{"compound": "Ac3MoN5", "space_group": "I4/mcm", "method": "r²SCAN", "atomic volume [A^3/atom]": 17.2}
{"compound": "AgBi3S6", "space_group": "P-1", "method": "GGA-PBEsol", "atomic volume [A^3/atom]": 23.9}
{"compound": "ordered Sn0.5Si0.5S0.5Se1.5", "space_group": "Cm", "method": "rVV10", "atomic volume [A^3/atom]": 23.8}
{"compound": "AlNOZn", "space_group": "Pmc2_1", "method": "r²SCAN", "atomic volume [A^3/atom]": 11.1}
{"compound": "ErF5Sr", "space_group": "C2/c", "method": "r²SCAN", "atomic volume [A^3/atom]": 13.3}
{"compound": "Cd2MgSTe2", "space_group": "I-4m2", "method": "rSCAN", "atomic volume [A^3/atom]": 31.2}
{"compound": "IrRh2V", "space_group": "P4/mmm", "method": "SG4", "atomic volume [A^3/atom]": 13.4}
{"compound": "ordered NiGe0.5Si0.5", "space_group": "P2_1/m", "method": "r²SCAN", "atomic volume [A^3/atom]": 12.6}
{"compound": "WAlS4", "space_group": "C2/m", "method": "GGA-PBEsol", "atomic volume [A^3/atom]": 17.7}
{"compound": "Mg5S2Te4Zn", "space_group": "P3m1", "system": "ε_biax = +2.4% in the (0001) plane", "method": "r²SCAN", "atomic volume [A^3/atom]": 29.9}
{"compound": "copper dibromide (CuBr2)", "space_group": "I-42d", "method": "GGA-PBEsol", "atomic volume [A^3/atom]": 25.2, "lab value": "CuBr2 (C2/m): volume = 25.58 Å³/atom (293 K, diffraction)"}
{"compound": "Hf3SeTe5", "space_group": "R3", "method": "rVV10", "atomic volume [A^3/atom]": 30.6}
{"compound": "Pt2S2SeSn", "space_group": "C2/m", "method": "HSE", "atomic volume [A^3/atom]": 21.5}
{"compound": "SrMn4O8", "space_group": "P21/c", "method": "HSE", "atomic volume [A^3/atom]": 11.7}
{"compound": "ordered InGaBiAs0.5Sb0.5", "space_group": "C2", "method": "PET-OMat-S (machine-learned potential)", "atomic volume [A^3/atom]": 33.2}
{"compound": "Ca2CuGa", "space_group": "Fm-3m", "method": "HSE", "atomic volume [A^3/atom]": 24.2}